According to PBEsol+DMFT, In$_3$Rh$_2$La$_3$ [#189] has a Sommerfeld parameter γ of 11.400 mJ/(mol K²).
At the r2SCAN meta-GGA level, AgPdCaSr [#216] shows a formation energy relative to the convex hull of 76 meV per atom, a cohesive energy of 3.12 eV atom⁻¹, a N(E$_F$) of 0.52 per eV per atom, a γ$_{bare}$ of 4.88 mJ/(mol K²) and a crystal density of 5.59 g/cm3.
At the PBEsol+DMFT level, Sn$_3$NiBa [#107] (-2% (001) biaxial strain) shows a Sommerfeld parameter γ of 4.295 mJ/(mol K²).
In experiments on Hf2Si (I4/mcm), the density is 11.49 g/cm³ (Al2Cu type). At the r2SCAN meta-GGA level, Hf$_2$Si [#140] shows a volume V at room temperature of 18.66 Å³/atom, a density at room temperature of 11.42 g/cm3, a static-lattice bulk modulus of 147 GPa, a bulk modulus K at T = 0 K of 146 GPa, a bulk modulus K at room temperature of 144 GPa and a Cp at room temperature of 70.2 J/(mol K).
At the r2SCAN meta-GGA level, MgPd3Sn2 [C2/m] shows a formation energy relative to the convex hull of 95 meV per atom, a cohesive energy of 3.94 eV atom⁻¹, a N(E$_F$) of 0.28 per eV per atom, a γ$_{bare}$ of 3.96 mJ/(mol K²), a crystal density of 8.54 g/cm3 and an energy of formation including the spin-orbit interaction of -0.511 eV atom⁻¹.
At the r2SCAN+rVV10 level, AuPS$_2$ [#6] shows a heat capacity at 50 K and constant volume of 28.4 J/(mol K), a heat capacity at 100 K and constant volume of 50.0 J/(mol K), a heat capacity at 200 K and constant volume of 75.2 J/(mol K), a heat capacity at 298 K and constant volume of 86.4 J/(mol K), a heat capacity at 600 K and constant volume of 96.0 J/(mol K) and a heat capacity at 1000 K and constant volume of 98.4 J/(mol K).
According to r2SCAN+DMFT at 600 K with a fixed double counting, Pd$_3$Ni$_2$ [#129] (double counting: fixed, bands: r2scan, kelvin: 600) has a spectral weight on magnetic ions normalised to the total at the poorer edge of the DMFT energy gap, assigned 0 if there is no gap or a broad band sets it of 0.00 % and an electronic heat capacity coefficient by DMFT of 40 mJ/(mol K²).
At the r2SCAN+rVV10 level, AgYSr$_2$Se$_4$ [#10] shows a heat capacity at 50 K and constant volume of 92.8 J/(mol K), a heat capacity at 100 K and constant volume of 156.8 J/(mol K), a heat capacity at 200 K and constant volume of 187.2 J/(mol K), a heat capacity at 298 K and constant volume of 193.6 J/(mol K), a heat capacity at 600 K and constant volume of 198.4 J/(mol K) and a heat capacity at 1000 K and constant volume of 199.2 J/(mol K).
When Nb7BaO9 (P4/mmm) is measured, the volume is 12.86 Å³/atom (diffraction). According to r2SCAN meta-GGA, Nb$_7$BaO$_9$ [#123] has a volume V at room temperature of 13.03 Å³/atom, a density at room temperature of 6.98 g/cm3, a static-lattice bulk modulus of 214 GPa, a bulk modulus K at T = 0 K of 209 GPa, a bulk modulus K at room temperature of 206 GPa and a Cp at room temperature of 348 J/(mol K).
According to PBEsol+DMFT, NbHfCGe [#164] (at the lattice parameters of HfNbCSn) has a Sommerfeld parameter γ of 3.188 mJ/(mol K²).
According to PBEsol+DMFT, AlPtCoTi [#93] has a Sommerfeld parameter γ of 13.268 mJ/(mol K²).
According to r2SCAN+rVV10, amorphous Zr60La40 oxide (remark: a learned potential made the glass) has a vibrational entropy at 300 K of 2.63 k_B per atom and a phonon zero-point energy of 60.4 meV per atom.
According to r2SCAN meta-GGA, Rh$_2$Zr [#62] has a formation energy relative to the convex hull of 22 meV per atom, a cohesive energy of 6.33 eV atom⁻¹, a N(E$_F$) of 0.53 per eV per atom, a γ$_{bare}$ of 3.72 mJ/(mol K²) and a crystal density of 10.23 g/cm3.
According to r2SCAN meta-GGA, perovskite CuRbF$_3$ [#140] has a vibrational contribution to the entropy at 50 K of 14.0 J/(mol K), a vibrational contribution to the entropy at 100 K of 47.5 J/(mol K), a vibrational contribution to the entropy at 200 K of 106.0 J/(mol K), a vibrational contribution to the entropy at 298 K of 148.5 J/(mol K), a vibrational contribution to the entropy at 600 K of 230.0 J/(mol K) and a vibrational contribution to the entropy at 1000 K of 292.5 J/(mol K).
At the r2SCAN meta-GGA level, PdIr$_4$B$_4$ [#2] shows a formation energy relative to the convex hull of 31 meV per atom, a cohesive energy of 6.62 eV atom⁻¹, a N(E$_F$) of 0.33 per eV per atom, a γ$_{bare}$ of 7.11 mJ/(mol K²), a crystal density of 13.3 g/cm3 and an energy of formation including the spin-orbit interaction of -0.224 eV atom⁻¹.
According to r2SCAN meta-GGA, ScHf3V8 [Cm] has a formation energy relative to the convex hull of 66 meV per atom, a cohesive energy of 4.98 eV atom⁻¹, a N(E$_F$) of 1.15 per eV per atom, a γ$_{bare}$ of 32.4 mJ/(mol K²), a crystal density of 8.03 g/cm3 and an energy of formation including the spin-orbit interaction of 0.061 eV atom⁻¹.
According to r2SCAN+rVV10, Zn$_2$Sr$_2$BaGe$_2$ [#166] has a formation energy relative to the convex hull of 67 meV per atom, a cohesive energy of 3.04 eV atom⁻¹, a N(E$_F$) of 0.28 per eV per atom, a γ$_{bare}$ of 4.69 mJ/(mol K²) and a crystal density of 4.58 g/cm3.
According to PBEsol+DMFT, Al$_4$Co$_3$ [#139] has a Sommerfeld parameter γ of 44.065 mJ/(mol K²).
At the PBEsol+DMFT level, WCo5Pt6 [Cmmm] shows a Sommerfeld parameter γ of 267.4 mJ/(mol K²).
According to r2SCAN meta-GGA, MgSiAsP [#24] has a vibrational contribution to the entropy at 50 K of 8.0 J/(mol K), a vibrational contribution to the entropy at 100 K of 27.6 J/(mol K), a vibrational contribution to the entropy at 200 K of 68.0 J/(mol K), a vibrational contribution to the entropy at 298 K of 100.0 J/(mol K), a vibrational contribution to the entropy at 600 K of 164.0 J/(mol K) and a vibrational contribution to the entropy at 1000 K of 213.6 J/(mol K).
At the PBEsol+DMFT level, Y3Ru2In [P4/mmm] shows a Sommerfeld parameter γ of 8.016 mJ/(mol K²).
At the r2SCAN meta-GGA level, AlZn$_2$Au$_4$Cu [#166] shows a formation energy relative to the convex hull of 23 meV per atom, a cohesive energy of 3.24 eV atom⁻¹, a N(E$_F$) of 0.24 per eV per atom, a γ$_{bare}$ of 4.64 mJ/(mol K²), a crystal density of 13.59 g/cm3 and an energy of formation including the spin-orbit interaction of -0.235 eV atom⁻¹.
According to r2SCAN meta-GGA, ScSe$_2$ [#12] has a heat capacity at 50 K and constant volume of 21.9 J/(mol K), a heat capacity at 100 K and constant volume of 48.6 J/(mol K), a heat capacity at 200 K and constant volume of 66.0 J/(mol K), a heat capacity at 298 K and constant volume of 70.8 J/(mol K), a heat capacity at 600 K and constant volume of 73.8 J/(mol K) and a heat capacity at 1000 K and constant volume of 74.4 J/(mol K).
According to r2SCAN+rVV10, Bi$_3$Y$_6$Sb$_2$Se [#12] has a formation energy relative to the convex hull of 9 meV per atom, a cohesive energy of 4.88 eV atom⁻¹, a N(E$_F$) of 0.20 per eV per atom, a γ$_{bare}$ of 5.5 mJ/(mol K²), a crystal density of 6.99 g/cm3 and an energy of formation including the spin-orbit interaction of -1.369 eV atom⁻¹.
According to r2SCAN meta-GGA, ScIr2Zn [P4/mmm] has a formation energy relative to the convex hull of 39 meV per atom, a cohesive energy of 5.61 eV atom⁻¹, a N(E$_F$) of 0.56 per eV per atom, a γ$_{bare}$ of 5.32 mJ/(mol K²), a crystal density of 13.75 g/cm3 and an energy of formation including the spin-orbit interaction of -0.656 eV atom⁻¹.
At the r2SCAN meta-GGA level, Li2Tl [Cmcm] shows a formation energy relative to the convex hull of 0.0 meV per atom, a cohesive energy of 2.02 eV atom⁻¹, a N(E$_F$) of 0.27 per eV per atom, a γ$_{bare}$ of 1.92 mJ/(mol K²), a crystal density of 6.38 g/cm3 and an energy of formation including the spin-orbit interaction of -0.315 eV atom⁻¹.
At the r2SCAN meta-GGA level, GaInMg$_2$ [#123] shows a formation energy relative to the convex hull of 24 meV per atom, a cohesive energy of 2.30 eV atom⁻¹, a N(E$_F$) of 0.36 per eV per atom, a γ$_{bare}$ of 3.40 mJ/(mol K²) and a crystal density of 4.70 g/cm3.
According to PBEsol+DMFT, W$_2$NbTa$_3$C$_3$ [#156] has a Sommerfeld parameter γ of 8.298 mJ/(mol K²).
According to r2SCAN meta-GGA, CaYPd2Si4 [Amm2] has a formation energy relative to the convex hull of 51 meV per atom, a cohesive energy of 4.89 eV atom⁻¹, a N(E$_F$) of 0.32 per eV per atom, a γ$_{bare}$ of 6.00 mJ/(mol K²) and a crystal density of 5.18 g/cm3.
According to DFT (PBEsol), GaAl$_3$Ru$_4$ [#229] has a linear CTE α$_{avg}$ (300 K) of 8.328 ×10⁻⁶ K⁻¹, a Grüneisen coefficient at a temperature of 300 K of 1.933, a C$_p$ at room temperature of 186.56 J/(mol K) and an entropy (298.15 K) of 214.64 J/(mol K).
At the PET-OMAD-S (machine-learned potential) level, PtHfSi [#62] shows a lowest optical phonon frequency at Γ (imaginary shown as negative) of 79.50 cm^-1, a linear CTE α$_{avg}$ (300 K) of 8.641 ×10⁻⁶ K⁻¹, a Grüneisen coefficient at a temperature of 300 K of 2.030, a C$_p$ at room temperature of 69.42 J/(mol K) and an entropy (298.15 K) of 96.57 J/(mol K).
According to r2SCAN+rVV10, C$_{18}$H$_{20}$CuN$_4$O$_6$ [#2] has a heat capacity at 50 K and constant volume of 98 J/(mol K), a heat capacity at 100 K and constant volume of 196 J/(mol K), a heat capacity at 200 K and constant volume of 328 J/(mol K), a heat capacity at 298 K and constant volume of 451 J/(mol K), a heat capacity at 600 K and constant volume of 750 J/(mol K) and a heat capacity at 1000 K and constant volume of 951 J/(mol K).